- HfN (fcc, Fm-3m, 8 atoms per cell): volume of the conventional unit cell (measured) 92.35 Å³, or 11.54 Å³ per atom
- Li6NI3 (Fm-3m, Z = 4, powder X-ray diffraction): volume of the conventional unit cell (measured) 865.3 Å³, or 21.63 Å³ per atom
- Sc2SO2 (P63/mmc, 10 atoms per cell, diffraction): volume of the conventional unit cell (measured) 134.3 Å³, or 13.43 Å³ per atom
- KAu4Sn2 (tetragonal, I-4c2, 28 atoms per cell): volume of the conventional unit cell (measured) 640.1 Å³, or 22.86 Å³ per atom